Simulation summary

compound; space group; case; method; result; observed
HfTiS4; Cmmm; (010) surface, 16.8 Å film; PBEsol; surface electron affinity (EA) 6.11 eV; -
ZnTe; F-43m; (110) surface, 19.3 Å film; PBE; surface electron affinity (EA) 3.45 eV; ZnTe (F-43m): surface electron affinity = 3.53 eV
silicon nitride; -; thin (0001)-oriented layer, approximately 7 Å thick, with Sb on the outermost N sites; LDA; electron affinity (EA) 3.75 eV; -
gallium vanadium carbide GaVC2; P63mc, No. 186; (10-10) surface, t_film = 11.4 Å; PBE; surface electron affinity (EA) 3.64 eV; -